Computed values

At the DFT-r2SCAN level, Mn2ZnGa (P4/mmm) shows a modulus of rigidity (G) of 57 GPa and a modulus of elasticity of 141 GPa.

At the DFT-r2SCAN level, Na2CaP4O12 (P4/nbm) shows a modulus of rigidity (G) of 43.6 GPa, a modulus of elasticity of 108 GPa, a Poisson's ratio (μ) of 0.24, a density ρ of 2.90 g/cm^3, an incompressibility K of 68.5 GPa and an A^U of 0.24.

According to DFT-r2SCAN, Na2GdYSe4 (R-3m) has a modulus of rigidity (G) of 27 GPa and a modulus of elasticity of 67 GPa.

According to r2SCAN+rVV10, La3Te3S (R3c) has a modulus of rigidity (G) of 25 GPa and a modulus of elasticity of 64 GPa.

According to r2SCAN+D4, C13H9N5Cl2 (P-1) has a modulus of rigidity (G) of 4 GPa and a modulus of elasticity of 11 GPa.

At the r2SCAN+rVV10 level, LaInTe2 (Amm2) shows a modulus of rigidity (G) of 32.0 GPa, a modulus of elasticity of 79.6 GPa, a Poisson's ratio (μ) of 0.24, a density ρ of 6.81 g/cm^3, an incompressibility K of 51.9 GPa and an A^U of 0.50.

According to DFT-r2SCAN, HfCo2Si2 (I4/mmm) has a modulus of rigidity (G) of 123 GPa and a modulus of elasticity of 308 GPa.

According to r2SCAN+rVV10, Rb2Ba3Cu2Sb2S10 (C2/m) has a modulus of rigidity (G) of 17.1 GPa, a modulus of elasticity of 44.2 GPa, a Poisson's ratio (μ) of 0.29, a density ρ of 4.36 g/cm^3, an incompressibility K of 34.7 GPa and an A^U of 0.19.

At the DFT-r2SCAN level, FeNiAs4 (P2/m) shows a modulus of rigidity (G) of 85.4 GPa, a modulus of elasticity of 209 GPa, a Poisson's ratio (μ) of 0.23, a density ρ of 7.29 g/cm^3, an incompressibility K of 122 GPa and an A^U of 1.8. In experiments on Fe0.5Ni0.5As2 (alloy, loellingite, Pnnm), the density is 7.28 g/cm³.

According to r2SCAN+U, ZnWO3 (C2/c) has a modulus of rigidity (G) of 68 GPa and a modulus of elasticity of 184 GPa.

At the DFT-r2SCAN level, Ti2PtCu (P4/mmm) shows a modulus of rigidity (G) of 59.3 GPa, a modulus of elasticity of 159 GPa, a Poisson's ratio (μ) of 0.34, a density ρ of 9.94 g/cm^3, an incompressibility K of 162 GPa and an A^U of 1.2.

According to DFT-r2SCAN, B27 TiSi has a modulus of rigidity (G) of 106 GPa and a modulus of elasticity of 259 GPa. Experiment gives it a Young's modulus of 255 GPa (polycrystal, nanoindentation at 50 mN).

At the DFT-r2SCAN level, BiOF (I-4) shows a modulus of rigidity (G) of 14 GPa and a modulus of elasticity of 37 GPa.

According to DFT-r2SCAN, La2SiO5 (P2_1/c) has a modulus of rigidity (G) of 52.5 GPa, a modulus of elasticity of 133 GPa, a Poisson's ratio (μ) of 0.27, a density ρ of 5.43 g/cm^3, an incompressibility K of 94.7 GPa and an A^U of 0.22.

At the DFT-r2SCAN level, HoRh (Pm-3m) shows a modulus of rigidity (G) of 38.8 GPa, a modulus of elasticity of 106 GPa, a Poisson's ratio (μ) of 0.36, a density ρ of 11.5 g/cm^3, an incompressibility K of 125 GPa and an A^U of 0.01.

According to DFT-r2SCAN, MnFe8 (I4/mmm) has a modulus of rigidity (G) of 59 GPa.

At the r2SCAN+rVV10 level, In3GaN4 (I-42m) shows a modulus of rigidity (G) of 65 GPa and a modulus of elasticity of 170 GPa.

At the DFT-r2SCAN level, HoGa2 (P6/mmm) shows a modulus of rigidity (G) of 63.2 GPa, a modulus of elasticity of 152 GPa, a Poisson's ratio (μ) of 0.20, a density ρ of 8.27 g/cm^3, an incompressibility K of 81.5 GPa and an A^U of 0.17.

According to DFT-r2SCAN, Sr3Zn3Al8 (Immm) has a modulus of rigidity (G) of 34.6 GPa, a modulus of elasticity of 85.8 GPa, a Poisson's ratio (μ) of 0.24, a density ρ of 3.76 g/cm^3, an incompressibility K of 54.6 GPa and an A^U of 0.56.

According to DFT-r2SCAN, IrSe2 (Pnma) has a modulus of rigidity (G) of 63.5 GPa, a modulus of elasticity of 161 GPa, a Poisson's ratio (μ) of 0.27, a density ρ of 9.78 g/cm^3, an incompressibility K of 117 GPa and an A^U of 0.22.

According to DFT-r2SCAN, hexagonal close-packed Na has a modulus of rigidity (G) of 2.8 GPa, a modulus of elasticity of 7.4 GPa, a Poisson's ratio (μ) of 0.34, a density ρ of 1.01 g/cm^3, an incompressibility K of 7.7 GPa and an A^U of 0.99. Measurements on it find a density of 1.009 g/cm³ (hcp, 5 K, X-ray). Measurements on Na (Im-3m) find a shear modulus of 2.53 GPa and a Poisson's ratio of 0.32 (polycrystal). Measurements on Na (bcc, Im-3m) find a Young's modulus of 6.8 GPa. Measurements on Na (phase not stated) find a bulk modulus of 6.74 GPa (195 K, isothermal, average of several measurements).

According to r2SCAN+U, K3Mn4F12 (Im-3m) has a modulus of rigidity (G) of 31.1 GPa, a modulus of elasticity of 82.6 GPa, a Poisson's ratio (μ) of 0.33, a density ρ of 3.38 g/cm^3, an incompressibility K of 80.0 GPa and an A^U of 0.02.

At the r2SCAN+U level, MnCr(PO4)2 (P2_1/m) shows a modulus of rigidity (G) of 50.9 GPa, a modulus of elasticity of 125 GPa, a Poisson's ratio (μ) of 0.22, a density ρ of 3.74 g/cm^3, an incompressibility K of 74.7 GPa and an A^U of 1.7.

At the DFT-r2SCAN level, Mo6ZnSi (Pm-3) shows a modulus of rigidity (G) of 133 GPa, a modulus of elasticity of 339 GPa, a Poisson's ratio (μ) of 0.28, a density ρ of 9.42 g/cm^3, an incompressibility K of 252 GPa and an A^U of 0.18.

According to DFT-r2SCAN, Zr8Sn2C3N3 (P-3m1) has a modulus of rigidity (G) of 115 GPa, a modulus of elasticity of 285 GPa, a Poisson's ratio (μ) of 0.24, a density ρ of 7.19 g/cm^3, an incompressibility K of 181 GPa and an A^U of 0.01.

At the r2SCAN+rVV10 level, Ba4PdCuZn2 (P-6m2) shows a modulus of rigidity (G) of 5.0 GPa, a modulus of elasticity of 13.5 GPa, a Poisson's ratio (μ) of 0.36, a density ρ of 4.83 g/cm^3, an incompressibility K of 15.3 GPa and an A^U of 0.68.

According to DFT-r2SCAN, Cm3TaO7 (C222_1) has a modulus of rigidity (G) of 76 GPa and a modulus of elasticity of 193 GPa.

At the DFT-r2SCAN level, Y3Ru2Au (P4/mmm) shows a modulus of rigidity (G) of 41.1 GPa, a modulus of elasticity of 109 GPa, a Poisson's ratio (μ) of 0.33, a density ρ of 8.90 g/cm^3, an incompressibility K of 108 GPa and an A^U of 0.44.

According to r2SCAN+U, Mg2MnO3 (Immm) has a modulus of rigidity (G) of 105 GPa, a modulus of elasticity of 260 GPa, a Poisson's ratio (μ) of 0.24, a density ρ of 4.24 g/cm^3, an incompressibility K of 164 GPa and an A^U of 0.19.

According to DFT-r2SCAN, Y2Pt2Cu (Immm) has a modulus of rigidity (G) of 34.4 GPa, a modulus of elasticity of 94.3 GPa, a Poisson's ratio (μ) of 0.37, a density ρ of 10.4 g/cm^3, an incompressibility K of 123 GPa and an A^U of 1.3.

According to DFT-r2SCAN, Zr4TiAgIn2 (I4/mcm) has a modulus of rigidity (G) of 46 GPa and a modulus of elasticity of 121 GPa.

At the DFT-r2SCAN level, Co3Pd3Pt2 (Cmmm) shows a modulus of rigidity (G) of 83.1 GPa, a modulus of elasticity of 219 GPa, a Poisson's ratio (μ) of 0.32, a density ρ of 13.3 g/cm^3, an incompressibility K of 202 GPa and an A^U of 0.93.